Simulation summary

1. tetragonal neodymium oxybromide (001) on a cubic zinc gallate (100) substrate: r2SCAN+rVV10 shortest interatomic distance across the interface 2.36 Å, interface dipole potential step ΔV -0.10 eV
2. monoclinic ScSnF₅ (C2/c): r2SCAN + SOC VB spin splitting 0.00 meV, VB spin-splitting coefficient α 0.00 eV Å, conduction band spin-splitting energy 0.00 meV, SOC-induced spin-splitting parameter α (conduction band) 0.00 eV Å
3. La₀.₅Si₀.₅O₁.₇₅ glass: HSE06 hybrid DFT (remark: a learned potential made the glass) calculated band gap (tail states included) 5.654 eV
4. monoclinic Re₄Si₇ (Cm), positive charge carriers (holes): r2SCAN + SOC (remark: The undoped crystal's own electrons and holes change the coefficient by 10 μV/K or more up to 10¹⁹ per cm³ at 300 K, up to 10²⁰ at 600 K and up to 10²⁰ at 900 K, and the second set's often at heavier doping and lower temperature too. Those values, of which some even have their sign reversed, hang on the overlap, and on giving electrons and holes the same relaxation time. HSE06 gives these bands a gap of 0.25 eV) S at carrier concentration 1e+18 cm⁻³ and T = 900 K -11 μV K⁻¹, S at carrier concentration 1e+19 cm⁻³ and T = 900 K -6 μV K⁻¹, S at carrier concentration 1e+20 cm⁻³ and T = 900 K 38 μV K⁻¹, S at carrier concentration 1e+21 cm⁻³ and T = 900 K 53 μV K⁻¹
5. Ga3Al2P3S3 (Pmm2), Ga on Al's site: r2SCAN with HSE06 band edges ε(1+/0) − Ev 0.19 eV, Ec − ε(1+/0) 2.48 eV
6. scheelite lanthanum niobate, O vacancy, optimal growth conditions for forming the defect: r2SCAN with HSE06 band edges formation energy with the Fermi level at midgap 0.25 eV
7. cubic Ni₄Si₃ (I-43d), (310) slab, spin-restricted: r2SCAN meta-GGA surface energy γ 1.0 J/m^2
8. tetragonal hafnium germanate (HfGeO₄) (I4₁/a), biaxial ε∥ = +2.4%, (110) plane: r2SCAN meta-GGA volume 11 Å³/atom; vs experimental value: unstrained HfGeO4 (I41/a): volume 10.34 Å³/atom (diffraction)
9. orthorhombic BiGaO₃ (Pcca): r2SCAN with the gap of HSE06, with independent particles largest principal refractive index in the long-wavelength limit 2.18, oscillator energy in the single-oscillator model of refractive index dispersion 7.5 eV
10. tetragonal LaHf₂Ga₂ (I4/mmm): HSE06 hybrid DFT (remark: doubtful: it includes the strain energy of another functional's geometry) heat of formation -0.4 eV/atom
11. tetragonal NaSn₃Se₄ (I4/mmm): r2SCAN+rVV10 magnetization M 0.0 μB per atom
12. monoclinic ScV₃O₉ (C2/c): r2SCAN meta-GGA centre of the most intense infrared absorption band 825 1/cm, intensity of the strongest IR band 3525 km/mol, total IR intensity 20456 km/mol, largest ωLO among the polar modes 1045 1/cm
13. cubic praseodymium dihydride (110) on a monoclinic AlGa₃N₄ (010) [wurtzite (11-20)] substrate: r2SCAN+rVV10 shortest interatomic distance across the interface 1.71 Å, interface dipole potential step ΔV -2.08 eV
14. powellite (calcium molybdate): r2SCAN0 calculated lowest direct bandgap 6.15 eV; vs experimental value: band gap 3.87 eV (powder, optical band gap)
15. V6W5Ru (Immm): r2SCAN meta-GGA N_3d(EF) of V in states/(eV·V atom) 0.45, N_5d(EF) of W in states/(eV·W atom) 0.35, N_4d(EF) of Ru in states/(eV·Ru atom) 0.28
16. tetragonal ScPd₁₅Cu₄ (P4/mmm): r2SCAN meta-GGA mean Bader atomic volume of scandium 9.6 Å³, mean Bader atomic volume of palladium 15.6 Å³, mean Bader atomic volume of copper 11.2 Å³